First-principles data

Compound & Space group & System & Functional & Volume at 300 K by SCPH in a learned potential [Å³ per atom] & Vibrational entropy at 300 K by SCPH in a learned potential [J/(mol K)] & lab value \\
\hline
Mg2SiO4 & Fd-3m & temperature: 300 & PET-OMAD, anharmonic (SCPH), at 300 K, on a structure that the potential relaxed and DFT didn't & 9.56 & 84.7 & volume = 9.36 Å³/atom (diffraction), standard entropy = 81.7 J/(mol K) (ringwoodite, 298 K) \\
CdSe & Fm-3m & temperature: 300 & PET-MAD, anharmonic (SCPH), at 300 K, on a structure that the potential relaxed and DFT didn't & 23.39 & 91.0 & CdSe (P63mc): volume = 28.05 Å³/atom (diffraction); CdSe (α, P63mc): standard entropy = 86.3 J/(mol K) (298.15 K, emf) \\
Ag$_{2}$Ga$_{2}$TeSe$_{3}$ & C2, no. 5 & temperature: 300 & PET-MAD, anharmonic (SCPH), at 300 K, on a structure that the potential relaxed and DFT didn't & 26.45 & 336.0 & - \\
Hf$_{3}$AlN & Cmcm, no. 63 & temperature: 300 & PET-OMAD, anharmonic (SCPH), at 300 K, on a structure that the potential relaxed and DFT didn't & 16.52 & 147.5 & - \\
Y3CuO6 & P-1 & temperature: 300 & PET-OMAD, anharmonic (SCPH), at 300 K, on a structure that the potential relaxed and DFT didn't & 12.79 & 201 & - \\
Hf3NiO & Cmcm & temperature: 300 & PET-OMAD, anharmonic (SCPH), at 300 K, on a structure that the potential relaxed and DFT didn't & 15.29 & 166.0 & - \\
BaSn3O4 & P-62c & temperature: 300 & PET-MAD, anharmonic (SCPH), at 300 K, on a structure that the potential relaxed and DFT didn't & 19.63 & 229.6 & - \\
K$_{2}$MgTiSi$_{2}$ & P-4m2, no. 115 & temperature: 300 & PET-MAD, anharmonic (SCPH), at 300 K, on a structure that the potential relaxed and DFT didn't & 27.16 & 184.2 & - \\
CuHg$_{2}$InSe$_{4}$ & Cm, no. 8 & temperature: 300 & PET-MAD, anharmonic (SCPH), at 300 K, on a structure that the potential relaxed and DFT didn't & 27.21 & 360.8 & - \\
CsMoReO$_{7}$ & Cmc2$_{1}$, no. 36 & temperature: 300 & PET-MAD, anharmonic (SCPH), at 300 K, on a structure that the potential relaxed and DFT didn't & 16.56 & 249 & - \\
Cu2MoO4 & P-1 & temperature: 300 & PET-MAD, anharmonic (SCPH), at 300 K, on a structure that the potential relaxed and DFT didn't & 12.50 & 169.4 & - \\
Sc$_{3}$IrAg$_{2}$ & P-3m1, no. 164 & temperature: 300 & PET-MAD, anharmonic (SCPH), at 300 K, on a structure that the potential relaxed and DFT didn't & 18.86 & 232.2 & - \\